Calculated properties

r²SCAN predicts that SrAu2Zn4 (P42/mnm) has a unscreened plasma energy of free electrons of 5.48 eV, a least unscreened plasma energy over polarisations of 5.34 eV, a lowest plasmon of 10.42 eV, a plasmonic quality −ε1/ε2 at 633 nm of 0.55, a sunlight absorbed by an opaque piece of 30 % and a daylight through a 10 nm film of 22 %. PBEsol with the coupling to phonons gives N4TiZr3 (I4/mmm, tetragonal) a Sommerfeld coefficient γ of 13.04 mJ/(mol K²). r²SCAN gives the N_O-F_i associate in indium gallium zinc oxide (P2/m, monoclinic) (modeled as an ordered alloy) (remark: N_O–F_i can rearrange into a lower defect; F_i can rearrange into a lower defect) a binding energy (positive if they attract) (N_O(0) + F_i(-1) → N_O–F_i(-1)) of -0.05 eV and a binding energy (positive if they attract) (N_O(-1) + F_i(-1) → N_O–F_i(-2)) of -0.42 eV. r²SCAN+rVV10 gives the Mn_Nb^0 defect in MnNb6Rh (Pm-3, cubic) (32-atom supercell) (remark: doubtful: the cells may be in different spin or electronic states, so their differences needn't come from the stated change) a density of states within about 0.4 eV of the Fermi level of 0.943 states/eV per atom, a spin polarisation near the Fermi level of -12.20 %, a net spin moment of the cell of 11.5 μB and a largest spin moment on one atom of 3.280 μB. r²SCAN gives FeIrKP2 (I-4m2, tetragonal) a computed band gap with spin-orbit coupling of 0.00 eV. HSE gives electrons in the conduction band of CdGe2Tm2 (P4/mbm, tetragonal) a Seebeck coefficient at 900 K (doping 1e+18 per cm³) of 6 μV/K, a Seebeck coefficient at 900 K (doping 1e+19 per cm³) of 6 μV/K, a Seebeck coefficient at 900 K (doping 1e+20 per cm³) of 6 μV/K and a Seebeck coefficient at 900 K (doping 1e+21 per cm³) of 7 μV/K. r²SCAN predicts that Sc2NiPdGa4 (Amm2) has a resistivity times mean free path along worst axis of 21.3 ×10⁻¹⁶ Ω m². r²SCAN predicts that AuInO4Zn2 (P-6m2, hexagonal) has an energy of formation of -1.4 eV per atom. B3PW91 predicts that Br6InK2Tl3 (C2, monoclinic) (under biaxial strain of +1.5% in the (001) plane) has a computed band gap of 3.7 eV. r²SCAN predicts that Ir3Si (I4/mcm, tetragonal) has an interband ε2 (0.5 eV) of 66, an interband ε2 (0.75 eV) of 47, an interband ε2 (1 eV) of 34, an interband ε2 (1.25 eV) of 27, an interband ε2 (1.5 eV) of 24 and an interband ε2 (2 eV) of 35. r²SCAN gives AsAu5Ba6 (Immm, orthorhombic) a colour CIELAB (L*) of 69, a colour CIELAB (a*) of 0.00, a colour CIELAB (b*) of 16 and a colour CIELAB (C*) of 16. SOGGA gives the Li_Pd defect (next to 3 In and 9 Pd) in CuInPd2 (P3m1, trigonal) (25% Li doping) a density of states within about 0.4 eV of the Fermi level of 0.498 states/eV per atom. HSE06+D3 gives Al4P6S18 (C2, monoclinic) a density of 2.65 g/cm³ and an energy above competing phases of -34 meV/atom. GGA-PBEsol gives Fe5B2P (I4/mcm) an electron phonon coupling lambda (carriers by spin, minority) of 0.84 and a transport electron phonon coupling (carriers by spin, minority) of 0.84. r²SCAN gives La3InB (Pm-3m) a colour CIELAB (L*) of 78, a colour CIELAB (a*) of 3, a colour CIELAB (b*) of 2 and a colour CIELAB (C*) of 3. LDA gives VRh2Ga (P4/mmm) (remark: doubtful: it includes the strain energy of another functional's geometry) an energy of formation of -0.6 eV per atom. r²SCAN+rVV10 predicts that melt-quenched amorphous Ge23As18Sb18Se41 (at.%) (remark: a learned potential made the glass) has an electronic dielectric constant of 11.7 and a static dielectric constant of 19.3. HSE predicts that LiFePO4 (Pnma) has a computed least direct gap of 4.18 eV. HSE predicts that F7NiRb3 (P4/mbm, tetragonal) has a computed least direct gap of 2.87 eV and a computed band gap with spin-orbit coupling of 2.85 eV. r²SCAN and r²SCAN+rVV10 gives AsCl2Hg2 (C2/m, monoclinic) a highest polar longitudinal frequency of 288 cm-1. r²SCAN gives Zr2NS (P63/mmc) a bulk modulus of 177 GPa. HSE gives Fe2Mo3O8 (Cmc2_1, orthorhombic) a computed least direct gap of 1.98 eV. Experimentally, Fe2Mo3O8 (P63mc) has a band gap of 1.08 eV (300 K, ellipsometry). BEEF-vdW predicts that VNi2Si (P21/m) has a density of states within about 0.2 eV of the Fermi level of 0.700 states/eV per atom. r²SCAN predicts that Ag6AuPd2 (P4_2/mnm, tetragonal) has a field gradient Vzz (Pd) of 1.17 ×10²¹ V/m², a quadrupole coupling size (Pd) of 18.6 MHz and a highest NQR line (Pd) of 5.57 MHz. r²SCAN+rVV10 gives La3Nd2Sn4 (P2_1/c, monoclinic) a bulk modulus of 57 GPa. r²SCANh predicts that In2MoO6 (P4_2/mnm, tetragonal) has an energy of formation of -1.9 eV per atom. r²SCAN predicts that brownmillerite-type C2A has an electron Frohlich coupling of 2.16, an electron polaron binding of 167 meV, an electron polaron mass of 0.75 m_e, a hole Frohlich coupling of 4.16, a hole polaron binding of 335 meV and a mean longitudinal polar phonon of 75 meV. r²SCAN predicts that Ga3RuY2 (R-3m, rhombohedral) has a mean interband ε2 from 800 to 2500 nm of 33. PET-OMat-S (machine-learned potential) predicts that Mn3Zn (R-3m, rhombohedral) has a volume of 12 Å³ per atom. r²SCAN+rVV10 predicts that YAg(100) on top of LaRu2(100) has a work of separation of 3.00 J/m², a shortest distance across of 2.53 Å and a contact potential of -0.40 eV. r²SCAN + SOC gives I6SSn4 (C2/m, monoclinic) a valence spin splitting of 0.00 meV, a valence spin splitting coefficient α of 0.00 eV Å, a conduction spin splitting of 0.00 meV and a conduction spin splitting coefficient α of 0.00 eV Å. r²SCAN + SOC gives Cu2In2SiS6 (Cc) (remark: The undoped crystal's own electrons and holes change the coefficient by 10 μV/K or more up to 10¹⁸ per cm³ at 600 K and up to 10¹⁹ at 900 K, and the second set's often at heavier doping and lower temperature too. Those values, of which some even have their sign reversed, hang on the gap, and on giving electrons and holes the same relaxation time. r2SCAN usually makes a gap too narrow. HSE06 gives these bands a gap of 1.69 eV) a undoped conductivity over relaxation time (best conducting, 600 K) of 0.0042 ×10¹⁸ per Ω m s, a undoped conductivity over relaxation time (best conducting, 900 K) of 0.098 ×10¹⁸ per Ω m s, a undoped conductivity over relaxation time (second, 600 K) of 0.0036 ×10¹⁸ per Ω m s, a undoped conductivity over relaxation time (second, 900 K) of 0.083 ×10¹⁸ per Ω m s, a undoped conductivity over relaxation time (third, 600 K) of 0.0035 ×10¹⁸ per Ω m s and a undoped conductivity over relaxation time (third, 900 K) of 0.083 ×10¹⁸ per Ω m s.